First-principles data

| compound | symmetry | theory | result | measured |
|---|---|---|---|---|
| monoclinic cesium bismuth tin sulfide Cs2Bi2SnS6 | #12 | r2SCAN+rVV10 shifted to the HSE06 gap | refractive index at 589 nm normal to the ab plane 2.61; refractive index n along [100] at λ = 589 nm 2.96; refractive index at 589 nm for light polarized along b 2.97 | - |
| trigonal tristrontium magnesium disilicate | #164 | r2SCAN shifted to the HSE06 gap | ordinary-ray index of refraction at a wavelength of 589 nm 1.73; refractive index along the c axis at 589 nm 1.76 | - |
| monoclinic cesium lanthanum copper chloride CsLaCuCl5 | #15 | r2SCAN+rVV10 shifted to the HSE06 gap | refractive index n for 589 nm light polarised at 27° to the c axis 1.72; refractive index at 589 nm for light polarized at 48° to a 1.78; refractive index at 589 nm for light polarized along b 1.79 | - |
| tetragonal BClH4Na2O4 | #129 | r2SCAN shifted to the HSE06 gap | ordinary-ray index of refraction at a wavelength of 589 nm 1.53; refractive index along the c axis at 589 nm 1.54 | refractive index = 1.519 (teepleite, at 589 nm, in the basal plane), refractive index = 1.503 (at 589 nm, along c) |